Calculated properties

orthorhombic perovskite ScLaO3; G0W0 with the Bethe-Salpeter equation (from r2SCAN); calculated optical bandgap at the G0W0/BSE level 6.51 eV; lowest direct exciton energy (G0W0+BSE) 6.51 eV; calculated exciton binding energy Eb accounted for in the optical band gap 0.48 eV; vs lab value: band gap = 6.0 eV (onset of optical conductivity)
GaAg2PdY4 (R-3m), (0001) face, outermost layer half a layer of Pd, subsurface Y; r2SCAN; WF 2.93 eV
SnPd9Ge2 (P4/mmm); r2SCAN; mean atomic volume 15.2 Å3/atom
NbSnO4 (C2/c); HSE06; calculated min. direct gap 2.71 eV; calculated band gap including spin-orbit coupling 2.41 eV